NaAsTe$_{2}$ [R$\bar{3}$m, rhombohedral] by r²SCAN+rVV10 => crystal density 5.21 g/cm^3, formation energy ΔE$_{cp}$ relative to the most competing phases 40 meV atom⁻¹, cohesive energy E$_{c}$ 2.71 eV atom⁻¹
Mg$_{2}$HfTa$_{6}$O$_{11}$ [P$\bar{3}$m1, trigonal] by HSE06 with spin-orbit coupling => calculated VBM–CBM gap 0.34 eV
ordered Cd$_{0.5}$Hg$_{0.5}$ClBr [P2$_{1}$/m, monoclinic], +1.6% uniaxial deformation along [010] by PET-OMat-S+D3(BJ) (machine-learned potential) (remark: doubtful: this method may have relaxed the cell to another structure than the given one) => strain energy per atom -4.189 meV atom⁻¹, stress along the uniaxial loading direction (positive for tension) 0.113 GPa
Cu$_{2}$(CO$_{3}$)Br$_{2}$ [C2, monoclinic] by HSE06 => calculated minimum direct energy gap 2.25 eV, crystal density 4.04 g/cm^3
LuBeF$_{5}$ [Pnma, orthorhombic] by r2SCAN => calculated minimum direct energy gap 7.73 eV
Te$_{4}$O$_{11}$F$_{2}$ [C2, monoclinic] by r2SCAN => α$_{V}$/3 at 300 K (r2SCAN, full QHA) 7.6 10⁻⁶/K, r²SCAN fraction of the positive part of CTE(300 K) compensated by modes with γ$_{i}$ < 0 0.0 %
CsRbPd [F$\bar{4}$3m, cubic] by r2SCAN => magnetic moment 0.00 μB/atom
SnTaS$_{2}$ [P6$_{3}$/mmc, hexagonal] by vdW-DF3-opt2 => crystal density 7.25 g/cm^3, formation energy ΔE$_{cp}$ relative to the most competing phases -32 meV atom⁻¹, N(E$_{F}$) 0.27 per eV per atom; vs expt.: density = 7.31 g/cm³ (density from cell, neutron powder diffraction)
ordered HgPSe$_{2.5}$S$_{0.5}$ [Cc, monoclinic] by r²SCAN+rVV10 => crystal density 5.89 g/cm^3, formation energy ΔE$_{cp}$ relative to the most competing phases 3 meV atom⁻¹, cohesive energy E$_{c}$ 2.72 eV atom⁻¹
Mg2MnH7 [Cmcm] by PBE => calculated VBM–CBM gap 1.78 eV
LiBa$_{2}$Ag$_{3}$S$_{4}$ [Cm, monoclinic] by r²SCAN+rVV10 => mean atomic volume 21.8 Å³/atom
Ni$_{2}$GeO$_{4}$ [Fd$\bar{3}$m, cubic] by r2SCAN => maximum magnetic moment on an individual atom 1.65 Bohr magnetons, magnetization 0.00 T, energy of the lowest non-ferromagnetic order relative to the ferromagnetic state -5 meV per magnetic atom; vs expt.: ordered moment = 2.2 μB (spinel, for Ni, neutron diffraction)
AsAlNP [Pmm2, orthorhombic] by r2SCAN => mean atomic volume 15.7 Å³/atom
Tl$_{2}$SnAs$_{2}$Se$_{6}$ [P$\bar{3}$, trigonal] by HSE06 => calculated minimum direct energy gap 1.39 eV
Tl2PdF6 [Fm-3m] by r2SCAN => crystal density 6.70 g/cm^3, formation energy ΔE$_{cp}$ relative to the most competing phases 23 meV atom⁻¹, cohesive energy E$_{c}$ 3.30 eV atom⁻¹
Rb$_{2}$PdC$_{2}$ [Pbcn, orthorhombic] by r²SCAN+rVV10 => mean atomic volume 25.9 Å³/atom; vs expt.: Rb2PdC2 (P-3m1): volume = 26.30 Å³/atom (diffraction)
CsCoO$_{2}$ [Cc, monoclinic] by r²SCAN+U => crystal density 5.15 g/cm^3, formation energy ΔE$_{cp}$ relative to the most competing phases 28 meV atom⁻¹
Ge2TeSe [R3m], gap: G0W0, wavelength: 1064, thickness: 500 by r²SCAN with independent particles and G0W0's gap => ε$_{∞}$ (IPA) 17.91
TaGeSi [P3$_{2}$12, trigonal], substitutional Al impurity at the Si site, dopant: Al, 16.7% by PBEsol => density of electronic states g(E) within roughly 0.4 eV on either side of the Fermi level 0.299 states/eV per atom
cubic AlAs, +4.5% uniaxial deformation along [001] by LDA => strain energy per atom 11.42 meV atom⁻¹, stress along the uniaxial loading direction (positive for tension) 3.816 GPa
SrCaTc2O6 [Pmc21], transition: Néel by r²SCAN fit to orders, mean field => T_N^MF (total-energy mapping) 1104 K
antifluorite Ca$_{2}$Si by PBE => mean atomic volume 30.7 Å³/atom
ScTa3Rh4 [P4/mmm] by PBE => crystal density 12.86 g/cm^3, cohesive energy E$_{c}$ 6.94 eV atom⁻¹, N(E$_{F}$) 0.74 per eV per atom
PbO [Pmn21] by r²SCAN+rVV10, harmonic => softest optical mode frequency at the Γ point (r2SCAN, negative for an unstable mode) 58 cm-1, largest vibrational wavenumber at the Brillouin-zone centre (r2SCAN, LO shift omitted) 441 cm-1, lowest r2SCAN vibrational frequency among modes that double the unit cell (negative for an imaginary mode) 15 cm-1, r2SCAN most negative phonon frequency (0 if no imaginary modes) 0 cm-1, maximum phonon wavenumber at the r2SCAN level 535 cm-1, mean vibrational frequency from the r²SCAN functional 204 cm-1
KNa2Bi3 [Pmmm] by r²SCAN+rVV10 => intermediate principal plasma energy normalized to the largest 0.47
B1 AlN by PW91 => calculated VBM–CBM gap 4.64 eV; vs expt.: AlN (P63mc): band gap = 6.1 eV (direct)
CsPt$_{2}$AuS$_{4}$ [Cmmm, orthorhombic] by r²SCAN+rVV10 => heat of formation -0.52 eV atom⁻¹
NbS2Cl2 [C2/m] by r²SCAN+rVV10 => crystal density 3.50 g/cm^3, formation energy ΔE$_{cp}$ relative to the most competing phases -58 meV atom⁻¹, cohesive energy E$_{c}$ 4.39 eV atom⁻¹; vs expt.: density = 3.45 g/cm³ (monoclinic, X-ray density)
MgRuN2 [R3m], neutral N vacancy (next to 1 Mg and 3 Ru), 28-atom cell by PBE => density of electronic states g(E) within roughly 0.4 eV on either side of the Fermi level 0.498 states/eV per atom
ScAu$_{2}$ [I4/mmm, tetragonal] by PBE => heat of formation -0.83 eV atom⁻¹; vs expt.: formation enthalpy = -250.2 kJ/mol (high-temperature direct synthesis calorimetry)
TaNb$_{2}$ [Fd$\bar{3}$m, cubic] by AM05 => calculated VBM–CBM gap 0.00 eV
CdBeSSe [P3m1, trigonal] by PBEsol (remark: without LO-TO splitting) => highest phonon wavenumber at q = 0 (without LO–TO splitting) 573 cm-1